BiSb3Te6 [R-3m], vanadium incorporated on the antimony sublattice; r2SCAN+rVV10 with HSE06 band edges; no. of unpaired electrons for defect charge 0 2; no. of unpaired electrons for defect charge -1 3
Cu3GeSe4 [Pmn21]; r²SCAN; magnetic moment 0.00 μB per atom
CaAu2F8 [Pnnm]; HSE06; computed VBM–CBM gap 4.73 eV
C1b MnPtSn; r2SCANh; a-axis lattice constant 6.229 Å [measured: a = 6.263 Å (diffraction)]
4H-Ge [P63/mmc]; HSE06; computed minimum direct energy gap 0.544 eV; median optical excitation energy 3.800 eV
TiPt2Si6 [P-3m1], using the TiNi2Si6 cell parameters; LDA; mean density of states in a window of roughly ±0.2 eV centred on E_F 0.399 states/eV per atom
ZnAl2SiN4 [I-42m]; r²SCAN; density 4.092 g/cm³; ⟨d_NN⟩ 1.821 Å; a-axis lattice constant 4.408 Å; c lattice constant 8.498 Å; average distance from the Al site to its 4 nearest neighbors 1.890 Å
I-42d MgGeAs2(001) on I-42d CuAlTe2(001), fit 2; HSE06 (remark: not checked against measurements); valence band lineup (MgGeAs2 measured from CuAlTe2) -0.56 eV; conduction band lineup (MgGeAs2 measured from CuAlTe2) -1.15 eV
LaRuH5 [P21/m]; r²SCAN; CIE L* 59; CIE 1976 a* coordinate -1; color parameter b* -5; chroma (C*_ab) 5
K2TiF6 [P-3m1], electrons; r2SCAN + spin-orbit coupling (remark: The electrons are so heavy that they may hop rather than move in bands, which the calculation assumes); maximum PF/τ at 300 K 6.1 ×10¹⁰ W/(m K² s); maximum PF/τ at 600 K 4.3 ×10¹⁰ W/(m K² s); maximum PF/τ at 900 K 3.1 ×10¹⁰ W/(m K² s)
Sc3GeSe2 [Immm], (103)-oriented surface; r²SCAN; surface energy per unit area 0.68 J/m²
MgPd6Sb [P4/mmm]; r²SCAN; mean Bader effective charge Q_B of Mg 1.61 e; mean Bader effective charge Q_B of Pd -0.39 e; mean Bader effective charge Q_B of Sb 0.72 e